{"compound": "HfTiVN₃", "space_group": "P3m1", "system": "+1.6% equibiaxial strain in (0001), other strain components zero", "method": "DFT-r2SCAN", "remark": "without LO-TO splitting", "highest Γ-point phonon frequency [1/cm]": 549}
{"compound": "Zn₂Cd₂SeTe₃", "space_group": "Amm2", "method": "DFT-PBEsol", "remark": "without LO-TO splitting", "highest Γ-point phonon frequency [1/cm]": 186}
{"compound": "Be2SnGeP4", "space_group": "I-4", "system": "-0.5% biaxial strain in the (001) plane", "method": "DFT-r2SCAN", "remark": "without LO-TO splitting", "highest Γ-point phonon frequency [1/cm]": 600}
{"compound": "Ba₂V₃O₉", "space_group": "P2₁", "method": "r2SCAN+U", "remark": "without LO-TO splitting", "highest Γ-point phonon frequency [1/cm]": 935}
{"compound": "Fe3Co2PdNi6", "space_group": "Pmm2", "method": "MACE-MPA-0 (machine-learned potential)", "remark": "without LO-TO splitting", "highest Γ-point phonon frequency [1/cm]": 252}
{"compound": "LuGaO₃", "space_group": "Imma", "method": "SevenNet-0+D3(BJ) (machine-learned potential)", "remark": "without LO-TO splitting", "highest Γ-point phonon frequency [1/cm]": 683}
{"compound": "Mg₃Zn₅O₈", "space_group": "P3m1", "method": "DFT-PBEsol", "remark": "without LO-TO splitting", "highest Γ-point phonon frequency [1/cm]": 619}
{"compound": "Hf₂InC", "space_group": "R3m", "method": "DFT-r2SCAN", "remark": "without LO-TO splitting", "highest Γ-point phonon frequency [1/cm]": 600}
{"compound": "CoTiO3", "space_group": "R-3", "measured": "highest zone-centre phonon 693 cm⁻¹ (ilmenite, single crystal, 300 K, polarized Raman scattering)", "method": "vdW-DF3-opt2", "remark": "without LO-TO splitting", "highest Γ-point phonon frequency [1/cm]": 646}
{"compound": "Li₂MgI₄", "space_group": "Cmmm", "system": "fixed Li₂CdI₄ cell", "method": "DFT-r2SCAN", "remark": "without LO-TO splitting", "highest Γ-point phonon frequency [1/cm]": 283}
{"compound": "L10 TiGa", "method": "DFT-r2SCAN", "remark": "without LO-TO splitting", "highest Γ-point phonon frequency [1/cm]": 271}
{"compound": "brucite Mg(OH)₂", "measured": "highest zone-centre phonon 3698 cm⁻¹ (brucite, powder, FTIR)", "method": "revTPSS", "remark": "without LO-TO splitting", "highest Γ-point phonon frequency [1/cm]": 3693}
{"compound": "MnLi₂SiTe₄", "space_group": "I-42m", "method": "DFT-PBEsol", "remark": "without LO-TO splitting", "highest Γ-point phonon frequency [1/cm]": 369}
{"compound": "Sn₃BrF₅", "space_group": "P2₁/c", "method": "DFT-r2SCAN", "remark": "without LO-TO splitting", "highest Γ-point phonon frequency [1/cm]": 477}
{"compound": "BaAgSb", "space_group": "P6₃/mmc", "method": "r2SCAN+rVV10", "remark": "without LO-TO splitting", "highest Γ-point phonon frequency [1/cm]": 147}
{"compound": "Mg₃Zn₃S₅Se", "space_group": "P3m1", "method": "PET-OMAD-S (machine-learned potential)", "remark": "without LO-TO splitting", "highest Γ-point phonon frequency [1/cm]": 410}
{"compound": "Ge₃SiO₈", "space_group": "Cmmm", "method": "DFT-r2SCAN", "remark": "without LO-TO splitting", "highest Γ-point phonon frequency [1/cm]": 880}
{"compound": "Cd₂ZnSe₂S", "space_group": "Cmc2₁", "method": "r2SCAN+rVV10", "remark": "without LO-TO splitting", "highest Γ-point phonon frequency [1/cm]": 309}
{"compound": "Pt₂Al", "space_group": "Pnma", "method": "DFT-r2SCAN", "remark": "without LO-TO splitting", "highest Γ-point phonon frequency [1/cm]": 328}
{"compound": "GeAsTe3", "space_group": "P21/m", "method": "r2SCAN+rVV10", "remark": "without LO-TO splitting", "highest Γ-point phonon frequency [1/cm]": 204}
{"compound": "NbMoSi4", "space_group": "C2/m", "system": "at 3 GPa", "method": "DFT-HSE06", "remark": "without LO-TO splitting", "highest Γ-point phonon frequency [1/cm]": 419}
{"compound": "ZnSc₂Zr", "space_group": "P4/mmm", "method": "SevenNet-l3i5 (machine-learned potential)", "remark": "without LO-TO splitting", "highest Γ-point phonon frequency [1/cm]": 170}
{"compound": "NiPtO3", "space_group": "R-3", "method": "r2SCAN+U", "remark": "without LO-TO splitting", "highest Γ-point phonon frequency [1/cm]": 656}
{"compound": "TiAu₂", "space_group": "P6/mmm", "method": "MACE-MPA-0 (machine-learned potential)", "remark": "without LO-TO splitting", "highest Γ-point phonon frequency [1/cm]": 178}
{"compound": "Mg₂InNbN₄", "space_group": "Pmn2₁", "method": "DFT-r2SCAN", "remark": "without LO-TO splitting", "highest Γ-point phonon frequency [1/cm]": 803}
{"compound": "NaZr₂SbTe₂", "space_group": "R-3m", "method": "MACE-MPA-0 (machine-learned potential)", "remark": "without LO-TO splitting", "highest Γ-point phonon frequency [1/cm]": 194}
{"compound": "CaC4S4", "space_group": "I41/amd", "method": "DFT-r2SCAN", "remark": "without LO-TO splitting", "highest Γ-point phonon frequency [1/cm]": 2186}
{"compound": "K₂CuCl₃", "space_group": "Pnma", "method": "r2SCAN+rVV10", "remark": "without LO-TO splitting", "highest Γ-point phonon frequency [1/cm]": 242}
{"compound": "LaGeNO2", "space_group": "Imma", "method": "MACE-MPA-0 (machine-learned potential)", "remark": "without LO-TO splitting", "highest Γ-point phonon frequency [1/cm]": 708}
{"compound": "B1 TiC", "system": "uniaxially strained by +2% along [111], zero transverse strain", "method": "DFT-r2SCAN", "remark": "without LO-TO splitting", "highest Γ-point phonon frequency [1/cm]": 504}
{"compound": "KAlSeTe", "space_group": "I2₁2₁2₁", "system": "uniaxially strained by +3.6% along [010], zero transverse strain", "method": "DFT-r2SCAN", "remark": "without LO-TO splitting", "highest Γ-point phonon frequency [1/cm]": 370}
{"compound": "Ti3S2Te4", "space_group": "P3m1", "system": "at 6 GPa", "method": "r2SCAN+rVV10", "remark": "without LO-TO splitting", "highest Γ-point phonon frequency [1/cm]": 358}